1. ordered Sr0.5Ca0.5Mg2Sb2 [C2/m, #12]: PET-OMAD-S (machine-learned potential) directionally averaged linear coefficient of thermal expansion (CTE) at 300 K 14.92 ×10⁻⁶ K⁻¹, mode-averaged Grüneisen parameter at T = 300 K 1.300, heat capacity Cp at 300 K 120.75 J/(mol K), S at 298.15 K 187.15 J/(mol K)
2. KAuO2 [Cmcm]: r²SCAN+rVV10, harmonic, at constant volume lattice specific heat at 298 K in the harmonic approximation (r2SCAN) 81.2 J/(mol K)
3. SrGaGeH [P3m1]: DFT-PBEsol S at 298.15 K 114.32 J/(mol K)
4. Ra2AcSbO6 [R-3, #148]: PBEsol, harmonic, at constant volume vibrational heat capacity at 298 K from PBEsol harmonic phonon calculations 212 J/(mol K)
5. HfAu2Al [Fm-3m]: DFT-PBEsol lowest ω_opt(Γ) (< 0 if imaginary) 83.41 1/cm, directionally averaged linear coefficient of thermal expansion (CTE) at 300 K 11.39 ×10⁻⁶ K⁻¹, mode-averaged Grüneisen parameter at T = 300 K 2.360, heat capacity Cp at 300 K 99.68 J/(mol K), S at 298.15 K 188.76 J/(mol K)
6. NaHg2 [P6/mmm, #191]: DFT-PBEsol S at 298.15 K 158.76 J/(mol K); vs observed: standard entropy 42 cal/(mol K) (298 K)
7. 1T-ZrTe2 [P-3m1]: r²SCAN+D4, harmonic maximum phonon wavenumber at the r2SCAN level 223 1/cm, zero-point energy EZP from r2SCAN phonons 20.9 meV atom⁻¹, wavenumber of the largest-magnitude imaginary phonon at the r2SCAN level including dispersion interactions (negative by convention, 0 if none) 0 1/cm, lattice specific heat at 298 K in the harmonic approximation (r2SCAN) 72.9 J/(mol K); vs observed: heat capacity 74.1 J/(mol K) (298.15 K, low-temperature calorimetry)
8. Li2NiSi [F-43m, #216], element: Si: a learned potential, harmonic, at constant volume, on a structure that the potential relaxed and DFT didn't harmonic vibrational heat capacity at T = 298 K using a machine-learning force field (MLFF) 81.6 J/(mol K)